We ran r2SCAN+rVV10 on Li₃AtBr₂ in Cc and found that its average partial charge on lithium by Bader partitioning is 0.89 e, its average partial charge on astatine by Bader partitioning is -0.85 e and its average partial charge on bromine by Bader partitioning is -0.92 e.

We ran r2SCAN with HSE06 band edges on a film of ScRh₃ on GaAs(110) (remark: this method failed its lab check) and found that its Schottky barrier height for electrons is 0.45 eV and its Schottky barrier height for holes is 0.78 eV.

When MnZn₂Ga in I4/mmm is calculated with r2SCAN, the worst-axis ρ_0λ is 10.0 ×10⁻¹⁶ Ω m².

When a film of La₃Se₄ on c-BN(110) is calculated with r2SCAN, the interface energy is 3.12 J/m².

We ran r2SCAN+rVV10 on Ag₃AsSe₄ in Pmn2₁ and found that its average electron effective mass is 0.16 mₑ.

When Nb2FeCo9 in P4/mmm is calculated with r2SCAN, the L* value is 84, the redness (a*) is 1, the CIELAB b* is 1 and the chroma in the CIE L*a*b* colour space is 1.

When Al migration by the interstitial mechanism in Si3N4 (β-phase, charge +3) is calculated with CCSD(T) embedded in RPA+ (remark: this method missed its lab check), the diffusion barrier along [0 0 1] is 0.24 eV.

We ran r2SCAN on MgGaRhO₄ in Imma and found that its elastic tensor component C11 is 320 GPa, its elastic tensor component C12 is 128 GPa, its elastic tensor component C13 is 140 GPa, its elastic tensor component C22 is 346 GPa, its elastic tensor component C23 is 159 GPa and its elastic tensor component C33 is 283 GPa.

When NbVGe₄ in C2/m is calculated with r2SCAN, the electronic DOS at the Fermi energy is 0.35 per eV per atom.

When diindium pentatelluride in C2/m (uniaxial [010] strain of +2.25%, laterally clamped) is calculated with r2SCAN+D3(BJ), the mean nearest-neighbour (NN) spacing is 2.823 angstrom, the minimum distance from Te to its nearest neighbors is 2.745 angstrom and the longest Te–neighbour distance in the first coordination sphere is 3.059 angstrom.

We ran GLLB-SC on CdZnSeTe in R3m (+1.6% (10-10) biaxial strain) and found that its computed band gap is 1.16 eV.

We ran TASK on Mg₂BeHg₃Te₆ in P3m1 (keeping the Mg₂BeCd₃Te₆ lattice) and found that its computed minimum direct band gap is 0.647 eV.

When Ce4OS6 in P63mc is calculated with HSE06, the maximum absolute local magnetic moment on Ce (atomic-sphere integration) is 0.81 Bohr magnetons and the maximum absolute local magnetic moment on S (atomic-sphere integration) is 0.15 Bohr magnetons.

When a (11-20)-oriented GaAl₄AsSb₄ surface in R3m (4.3-Å-thick slab) is calculated with vdW-DF-cx (remark: doubtful: it includes the strain energy of another functional's geometry), the γ_surf is 0.60 J/m².

When Ca₃GeO in Imma (+1.5% (001) biaxial strain) is calculated with MACE-MPA-0+D3(BJ) (machine-learned potential), the lowest optical-branch frequency at the BZ center (negative for an imaginary mode) is -44.71 1/cm.

We ran HSE06 on silver tantalate in C2/m and found that its strong optical absorption onset E_onset at 10 μm⁻¹ is 4.614 eV, its reflectance R at λ = 589 nm is 13.68 %, its real part of the complex refractive index at 589 nm is 2.174, its imaginary refractive index (589 nm) is 0.000, its real part of the complex refractive index at 193 nm is 2.300 and its imaginary refractive index (193 nm) is 0.797.

When Fr₄Tl₅As in I4 is calculated with r2SCAN, the hull distance is 1 meV atom⁻¹, the D_calc is 6.66 g/cc and the heat of formation with spin-orbit effects included is -0.265 eV atom⁻¹.

When Hf3ZrCN3 in Pm-3m (+1.6% biaxial strain in the (110) plane) is calculated with r2SCAN+SOC, the average DOS within approximately ±0.2 eV of the Fermi level is 0.277 states/eV per atom.

When conduction electrons in RuAsP in Pmn2₁ is calculated with r2SCAN + spin-orbit coupling (remark: The undoped crystal's own electrons and holes change the coefficient by 10 μV/K or more up to 10¹⁸ per cm³ at 600 K and up to 10¹⁹ at 900 K, and the second set's often at heavier doping and lower temperature too. Those values, of which some even have their sign reversed, hang on the gap, and on giving electrons and holes the same relaxation time. r2SCAN usually makes a gap too narrow. HSE06 gives these bands a gap of 0.98 eV), the S (900 K, doping 1e+18 cm⁻³) is 2 μV K⁻¹, the S (900 K, doping 1e+19 cm⁻³) is -247 μV K⁻¹, the S (900 K, doping 1e+20 cm⁻³) is -293 μV K⁻¹ and the S (900 K, doping 1e+21 cm⁻³) is -137 μV K⁻¹.

When magnesium iron hexahydride in Fm-3m is calculated with PBEsol, the V/N is 7.1 A^3/atom. In experiments on it, the volume is 7.38 Å³/atom (diffraction).

When SrCa₃Pt₈ in R3m is calculated with r2SCAN, the absorption cross section per unit volume of a small sphere in water from 400 to 700 nm is 20 μm²/μm³ and the absorption cross section per unit volume of a small sphere in water from 700 to 1350 nm is 4.9 μm²/μm³.

When RbCaLaBr₆ in P-31c is calculated with r2SCAN+rVV10 shifted to the HSE06 gap, the n_∞ is 1.69, the electronic contribution to the dielectric constant is 2.86, the real part of the complex refractive index at 589 nm is 1.72, the birefringence in the long-wavelength limit is 0.014, the birefringence at 589 nm is 0.016 and the Abbe number is 36.

We ran r2SCAN, quasi-harmonic to first order on half-Heusler TaRuSb and found that its α_V/3 at room temperature (r2SCAN) is 5.7 10⁻⁶/K, its r²SCAN mean coefficient of linear thermal expansion (CLTE) between 300 and 1000 K is 6.0 10⁻⁶/K, its average Grüneisen parameter at room temperature (r2SCAN) is 1.63 and its r2SCAN thermal pressure coefficient at room temperature is 3.27 MPa/K.

We ran r2SCAN+rVV10 on Hg₂In₂ClF in Pmc2₁ and found that its real part of the dielectric constant at a wavelength of 633 nm is 9.2 and its ε_2 at 633 nm is 18.

When RbCoH₄ in C2/m is calculated with r2SCAN, the electron mass 5° off the c-axis is 0.52 mₑ, the electron effective mass along the b axis is 4.5 mₑ and the electron effective mass at 5° from the normal to the bc plane is 8.1 mₑ.

We ran LDA on MgZn5Te6 in P3m1 and found that its ΔE_f is -0.33 eV atom⁻¹.

When a (110)-oriented Cu₃In₇ surface in Im-3m is calculated with r2SCAN, the γ_surf is 0.56 J/m².

We ran HSE06 on caesium chromate in Pnma and found that its ΔE_f is -1.86 eV atom⁻¹. Experimentally, Cs2CrO4 (Pnma) has a formation enthalpy of -341.57 kcal/mol (298 K).

We ran r2SCAN on YBe₃P₃ in R-3 and found that its r²SCAN energy gap without spin-orbit interaction is 0.56 eV.

We ran LDA on TiSn₃S₄Te₄ in C2/m and found that its average DOS within approximately ±0.4 eV of the Fermi level is 0.417 states/eV per atom.

We ran r2SCAN with HSE06 band edges on substitutional N on the O site in BaTe₂O₆ in Cmcm (growth environment most conducive to this defect, lattice site 4c (0, 0.95, 0.25)) and found that its E_form at the VBM (q = +3) is 1.41 eV, its E_form at the VBM (q = +2) is 2.68 eV, its E_form at the VBM (q = 0) is 4.44 eV and its E_form at the VBM (q = -1) is 5.50 eV.

We ran r2SCAN on ScNiPdSi₃ in I4/mmm (remark: metallic, and in good metals electrons carry most of the heat) and found that its B/G is 1.83, its longitudinal sound velocity is 6.88 km s⁻¹, its transverse elastic wave velocity v_t is 3.87 km s⁻¹, its mean sound velocity v_m is 4.31 km s⁻¹, its θ_D is 520 K and its glass limit of κ_lat is 1.3 W/(m·K).